Computed values

[r2SCAN meta-GGA] ScCu₅Al₂ [P4/mmm, No. 123]: orbital-resolved DOS at EF for Sc 3d (eV⁻¹ per Sc atom) = 0.83, orbital-resolved DOS at EF for Cu 3d (eV⁻¹ per Cu atom) = 0.10, orbital-resolved DOS at EF for Al 3p (eV⁻¹ per Al atom) = 0.37
[r2SCAN+rVV10 with HSE06 band edges] NiAs-type MgTe [P63/mmc], interstitial Te: zero-phonon line for electron capture in charge state +2 = 1.12 eV, Franck–Condon relaxation energy on electron trapping by the +2 charge state = 1.05 eV, average phonon energy for electron capture in charge state +2 = 13 meV, Huang–Rhys factor S (lower bound, electron capture, q = +2) = 81.6, classical NMP barrier (e⁻ capture, initial charge state +2) = 0.00 eV
[HSE06 hybrid DFT] Ca2AlNbO6 [C2/m]: calculated Eg (direct) = 4.90 eV, calculated band-gap energy (incl. SOC) = 4.79 eV
[r2SCAN with HSE06 band edges] Ba₂LaAg₅S₆ [C2/m, No. 12], silver-on-barium antisite defect (Ag_{Ba}), at the defect's most favorable μ limit: formation energy (EF = Eg/2) = 0.38 eV
[DFT (PBEsol)] Ti₂Ni₃ [C2/m, No. 12]: enthalpy of formation = -0.39 eV atom⁻¹
[r2SCAN meta-GGA] Ti₄CuZnC₂ [P-6m2, No. 187]: EFG tensor eigenvalue Vzz for Cu = -4.63 ×10²¹ V/m², Cu-site field-gradient asymmetry parameter = 0.00, abs(CQ) for Cu = 24.6 MHz, position of the highest-frequency peak in the copper NQR spectrum = 12.3 MHz, EFG tensor eigenvalue Vzz for Zn = -10.7 ×10²¹ V/m², Zn-site field-gradient asymmetry parameter = 0.00
[r2SCAN meta-GGA] GaAl₂P₃ [Cc, No. 9]: frequency ω of the strongest infrared-active mode = 437 cm-1, band strength A of the most intense IR absorption = 713 km/mol, total infrared absorption intensity = 2683 km/mol, ωLO,max = 484 cm-1
[DFT (PBEsol)] Ga₃B₅N₆Sb₂ [Pm, No. 6], at a pressure of 5 GPa: average volume per atom = 11.6 Å3/atom
[r2SCAN meta-GGA] BaMg₆Au₃ [P2₁/m, No. 11]: DOS at EF with SOC = 0.42 per eV per atom
[r2SCAN shifted to the HSE06 gap] RaPdF4 [Cmc21]: RI at 589 nm (along a) = 1.93, real part of the refractive index for E ∥ b at 589 nm = 1.69, RI at 589 nm (along c) = 1.73
[HSE06 hybrid DFT] ordered In₀.₂₅Ga₀.₇₅Sb₀.₂₅As₀.₇₅ [Pmm2, No. 25]: a = 4.164 Å, lattice constant b = 4.166 Å, ρ_calc = 5.423 g cm⁻³, nearest-neighbor distance averaged over all atoms = 2.524 Å, Ga–neighbour distance averaged over the 4 closest atoms = 2.534 Å
[HSE06 hybrid DFT] Sr₅Ag₂O₈ [I4/mmm, No. 139]: ε∞ = 4.25, n = 2.06, birefringence Δn = 0.293, R (below Eg) = 0.120, electronic polarizability volume = 27.9 Å³ per formula unit
[HSE06 hybrid DFT] ordered Hg₂Se₀.₅S₀.₅ [R-3m, No. 166] (remark: doubtful: it includes the strain energy of another functional's geometry): enthalpy of formation = 0.02 eV atom⁻¹
[DFT (PBEsol)] Rh2CoSn [I4/mmm]: current-weighted MFP at 300 K = 15 nm, spin polarisation of the current towards the majority spin = 74 %
[r2SCAN with HSE06 band edges] cation-ordered wurtzite Zn₃WN₄, oxygen replacing nitrogen (O_{N}), crystallographic site 2a located at 0, 0.83, 0.15: (1+/0) thermodynamic transition level above the valence band edge = 3.10 eV, (1+/0) thermodynamic transition level below the conduction band edge = 0.74 eV
[r2SCAN meta-GGA] RbCuPdS₅ [P2₁/m, No. 11]: hole mass 17° off the a-axis = 0.88 m₀, mh at 17° to the (001) plane normal = 1.1 m₀, m*h,b = 4.8 m₀
[r2SCAN+rVV10] SrYO [C2/m]: average volume per atom = 32.4 Å3/atom
[r2SCAN+rVV10] Cs₃InSbAs [Ima2, No. 46]: ρ_calc = 4.59 g cm⁻³, decomposition energy (negative if stable) = 27 meV per atom, cohesion energy = 2.42 eV atom⁻¹
[vdW-DF-cx] MgAgHg₂Te₄ [Ama2, No. 40] (remark: doubtful: it includes the strain energy of another functional's geometry): enthalpy of formation = -0.17 eV atom⁻¹
[r2SCAN meta-GGA] Y2In3Al3 [Pmmm]: G-modulus = 44.4 GPa, Young's modulus E = 110 GPa, Poisson's ratio (μ) = 0.23, ρ_calc = 5.75 g cm⁻³, hydrostatic bulk modulus = 68.2 GPa, universal anisotropy index A^U = 0.01
[r2SCAN meta-GGA] Ba₂La₂Mg₂TiWO₁₂ [P-3m1, No. 164]: enthalpy of formation = -3.24 eV atom⁻¹
[r2SCAN meta-GGA] BAl₃P₂As₂ [Pmm2, No. 25] (remark: without LO-TO splitting): highest phonon wavenumber at q = 0 (without LO–TO splitting) = 609 cm-1
[DFT (PBEsol)] GaCu₂Ag [P4/mmm, No. 123] (remark: without LO-TO splitting): highest phonon wavenumber at q = 0 (without LO–TO splitting) = 216 cm-1
[HSE06 hybrid DFT] NaOH·H₂O [Pbca, No. 61]: calculated Eg (direct) = 6.28 eV, calculated band-gap energy (incl. SOC) = 6.26 eV
[DFT (PBEsol)] VMoGe4 [C2/m] (remark: without LO-TO splitting): highest phonon wavenumber at q = 0 (without LO–TO splitting) = 277 cm-1
[r2SCAN with HSE06 band edges] Na14Cd2O9 [P-3], interstitial Cd, in the growth that favours it most (remark: further charges may be stable): defect formation energy of the 0 charge state for EF at the valence band edge = 2.58 eV
[r2SCAN+rVV10] K2U2SnSe6 [C2/m]: average volume per atom = 31.9 Å3/atom
[r2SCAN+U] Ruddlesden-Popper Sr₂MnO₄: average volume per atom = 12.8 Å3/atom; vs measured: volume = 12.80 Å³/atom (diffraction)
[r2SCAN meta-GGA] ordered W₀.₇₅Mo₀.₂₅ [Cmcm, No. 63]: bulk elastic modulus = 309 GPa
[r2SCAN meta-GGA] Y₂Ni₃AgSi₄ [P-4m2, No. 115]: Si 3p orbital occupancy per atom = 3.1, mean energy of the filled silicon 3p states measured from the Fermi level = -3.58 eV
[r2SCAN meta-GGA] Ta₅SnB₂ [I4/mcm, No. 140]: EFG tensor eigenvalue Vzz for Sn = 5.90 ×10²¹ V/m², Sn-site field-gradient asymmetry parameter = 0.00, EFG tensor eigenvalue Vzz for B = 0.76 ×10²¹ V/m², B-site field-gradient asymmetry parameter = 0.10, abs(CQ) for B = 0.746 MHz, position of the highest-frequency peak in the boron NQR spectrum = 0.374 MHz
[PET-OMat-S (machine-learned potential)] HgZn2S3 [P21]: enthalpy of formation = -0.56 eV atom⁻¹